crystal	space group	system	experimental value	method	remark	result
Ga2SbBi	No. 122	-	-	r2SCAN meta-GGA	-	lattice constant a 6.242 Å; lattice constant c 12.47 Å; density 6.426 g/cm³; mean distance to the nearest neighbour 2.684 Å
rock-salt zirconium nitride	No. 225	N-vacancy-assisted migration of N-site C	-	r2SCAN meta-GGA	-	migration barrier (in all three dimensions) 4.72 eV; top of the highest hop in which the guest moves 4.72 eV
C3H5N9	No. 2	1.5 GPa	C3H5N9 (P-1) at ambient pressure: volume 9.92 Å³/atom (150 K, diffraction)	r2SCAN+D3(BJ)	-	volume 8.8 Å³ per atom
Mo7Si16PO47N	No. 1	-	-	r2SCAN+U	the magnetic order is undecided	largest atomic moment 1.06 μB; magnetisation 0.03 T; lead of parallel spins over the best other order -9 meV per magnetic atom
Ba2SrReO6	No. 12	(010) face, 8.9 Å thick	-	HSE06 hybrid DFT	-	calculated band gap 0.00 eV
spinel CdAl2O4	Fd-3m	-	-	r2SCAN+D3(BJ)	-	static dielectric constant 9.0
cubic Li2S(111) covered by hexagonal Yb3Si5(10-10)	-	-	-	r2SCAN+rVV10 with HSE06 band edges	this method failed a lab check: a barrier's change between two metals on one substrate	electron barrier 2.31 eV; hole barrier 2.02 eV
Sc4SiPSe2	No. 10	-	-	r2SCAN meta-GGA	-	permittivity at 633 nm (ε1) 5.8; permittivity at 633 nm (ε2) 13
V3Ni2Pd2As4	No. 6	-	-	r2SCAN meta-GGA	-	volume 15.2 Å³ per atom
Mg5HfPd6	No. 71	-	-	r2SCAN meta-GGA	-	unscreened plasma energy of free electrons 5.15 eV; least unscreened plasma energy over polarisations 4.66 eV; lowest plasmon 12.40 eV; plasmonic quality −ε1/ε2 at 633 nm 0.75; sunlight absorbed by an opaque piece 31 %; daylight through a 10 nm film 33 %
Rb2C2O4	P21/c	-	-	r2SCAN shifted to the HSE06 gap	-	refractive index at long wavelengths 1.56; electronic permittivity 2.43; refractive index at 589 nm 1.57; birefringence at long wavelengths 0.026; birefringence at 589 nm 0.028; Abbe number 57
Mo2CoNi	No. 25	-	-	r2SCAN meta-GGA	-	mean Bader charge (Mo) 0.42 e; mean Bader charge (Co) -0.37 e; mean Bader charge (Ni) -0.48 e
CdSiSe2S	No. 20	bands: hse06, direction: fastest, kelvin: 300, field: 100, length: 50, height: 0.22	-	ensemble Monte Carlo (on r2SCAN's valleys corrected by HSE06, with an input set by hand)	with an input chosen by hand	mean velocity of electrons over their first 50 nm at 100 kV/cm 0.83 10⁷ cm/s; electron mobility along the field by Monte Carlo 270 cm²/(V s)
WOF3	P212121	-	-	r2SCAN+U	-	mean Bader basin volume (W) 9.7 Å³; mean Bader basin volume (O) 14.0 Å³; mean Bader basin volume (F) 13.9 Å³
Mg2TaO4	Immm	-	-	r2SCAN meta-GGA	-	magnetic moment 0.00 μB per atom
Sn(CH3)2(SCN)2	No. 59	-	-	r2SCAN+rVV10	-	field gradient Vzz (S) 19.5 ×10²¹ V/m²; field gradient's asymmetry (S) 0.23; quadrupole coupling size (S) 32.8 MHz; highest NQR line (S) 16.5 MHz